DFT results

According to r2SCAN with HSE06 band edges, Zr on Sr's site in Sr2ZrO4 (Pbam) (remark: further charges may be stable) has an emission FWHM at 300 K for hole capture in charge state +1 of 0.65 eV.
According to r2SCAN+rVV10, PrCd (100) on cubic cadmium sulfide (100) has a shortest distance across the interface of 2.66 Å and an interfacial dipole of -1.02 eV.
According to r2SCAN, the (120) face of PdAl₃ (P2₁/m) has an electron work function of 4.3 eV.
At the r2SCAN level, CaFe₄B₄ (P4₂/n) shows a formation energy of -0.3 eV per atom.
Experiment gives CaV2O6 (C2/m) a highest zone-centre phonon of 958 cm⁻¹ (powder, Raman spectroscopy). According to r2SCAN, CaV₂O₆ (C2/m) (remark: without LO-TO splitting) has a highest phonon wavenumber at q = 0 (without LO–TO splitting) of 937 cm-1.
According to MACE-MPA-0 (machine-learned potential), Sr₂TlIO₆ (R3) has a frequency of the lowest Γ-point optical mode (negative values denote imaginary frequencies) of 60.89 cm-1.
According to r2SCAN+U, NiAl2O5 (P21/m) has a net magnetization of 0.0 μB per atom.
According to r2SCAN+rVV10, tetragonal yttrium disilicide (101) on hexagonal gallium nitride (112̄0) has a shortest distance across the interface of 1.79 Å and an interfacial dipole of -0.599 eV.
According to r2SCAN, CuO (P4₂/mmc) (under uniaxial strain of +2.4% in the [001] direction) has a N(E) within ~0.2 eV of EF of 0.557 states/eV per atom, a mean Fermi velocity ⟨vF⟩ of 2.992 10⁵ m/s, a direction-averaged Drude plasma frequency of 3.642 eV, a ħω_p,ab of 2.998 eV, a Drude plasma energy ħω_p along the c axis of 4.670 eV and a direction-averaged ρλ of 12.07 10⁻¹⁶ Ω m².
According to r2SCAN+rVV10, InAlSe₃ (Cmc2₁) has a bulk modulus B of 34 GPa.
According to r2SCAN, YNi4As2 (R-3m) has a number of electrons in occupied 4d states per Y atom of 2.3, a DOS-weighted average of E − EF over occupied Y 4d states of -3.14 eV, a number of electrons in occupied 3d states per Ni atom of 8.9, a DOS-weighted average of E − EF over occupied Ni 3d states of -1.97 eV, a number of electrons in occupied 4s states per As atom of 1.5 and a DOS-weighted average of E − EF over occupied As 4s states of -12.56 eV.
When CaSiO3 (cubic perovskite, Pm-3m) is measured, the bulk modulus is 236 GPa (300 K, isothermal, third-order Birch-Murnaghan fit, P-V equation of state). When CaSiO3 (wollastonite, P-1) is measured, the density is 2.91 g/cm³. At the r2SCAN level, CaSiO₃ (P2₁/m) shows a shear modulus of 41.4 GPa, a Young's modulus (Y) of 109 GPa, a Poisson's ratio ν of 0.31, a mass density of 2.94 g/cm3, a K of 94.9 GPa and a universal anisotropy factor AU of 0.74.
At the r2SCAN+rVV10 level, Cs₂RbUSe₄ (P2/m) shows a net magnetization of 0.0 μB per atom.
According to HSE06, O vacancy in wolframite-type ScNbO4 (P2/c) (site 4g at 0.28 0.39 0.06) (remark: further charges may be stable) has a ZPL energy for hole capture by the +1 charge state of 3.70 eV, a relaxation energy for hole capture in charge state +1 of 1.13 eV, an average phonon energy for hole capture in charge state +1 of 64 meV, a lower limit of the Huang-Rhys parameter for hole capture at q = +1 of 17.7, a classical barrier ΔEb for non-radiative hole capture in the +1 charge state of 1.46 eV and a PL band maximum ħω_max for radiative capture of a VBM hole in charge state +1 of 2.57 eV.
At the HSE06+BSE level, ZrMo₂O₈ (C2/m) (+1.6% strain along the [001] axis, no transverse cell relaxation) shows an EB of the lowest-lying direct exciton of 0.896 eV, a lowest bright exciton energy of 3.623 eV and a refractive index at 589 nm including excitonic effects of 2.242.
At the HSE06 level, SnAs₂O₇ (P6₃/m) shows a mass density of 4.035 g/cm3, a nearest-neighbor distance averaged over all atoms of 1.712 Å, a cell parameter a of 5.207 Å, a cell parameter along the c axis of 13.34 Å and an average distance from the Sn site to its 6 nearest neighbors of 2.041 Å.
According to r2SCAN, SrWON₂ (Pca2₁) (remark: signs depend on the cell's orientation) has a SHG tensor component d31 of 25.1 pm/V, a SHG tensor component d33 of 20.0 pm/V and a SHG tensor component d32 of 19.9 pm/V.
According to r2SCAN with HSE06 band edges, a C-on-O substitution in CaNb₂O₄ (Pbcm) (8e position (0.01, 0.14, 0.5), grown under conditions most conducive to this defect) has a formation energy in the -2 charge state with the Fermi level at the valence band maximum of 4.12 eV.
According to r2SCAN, Cs₃Sr(AsO₄)₂ (C2/m) has a Js of 0.042 T.
According to r2SCAN+U+rVV10, MoF₅ (C2/c) has a ⟨q_Bader⟩(Mo) of 2.99 e and a ⟨q_Bader⟩(F) of -0.60 e.
According to M06-SX, NiZrO₃ (R3̄) (+1.5% biaxial strain parallel to (101̄0)) has a theoretical bandgap of 5.6 eV.
According to r2SCAN, La2MnRh3Sn4 (P-4m2) has an absolute value of the spin moment μS at the Mn site (SOC included) of 3.99 μ_B.
At the r2SCAN level, Ca2InAlO5 (Cmc21) shows a dNN(Al–O) of 1.77 Å, a dNN(In–O) of 2.15 Å and a dNN(Ca–O) of 2.34 Å.
At the r2SCAN level, La₂Pd₃AgSb₄ (P4̄m2) shows a DOS at EF with SOC of 0.36 per eV per atom.